Electron affinity
- cobalt (Co): 0.66 eV
- nickel (Ni): 1.16 eV
- copper (Cu): 1.24 eV
- zinc (Zn): no stable anion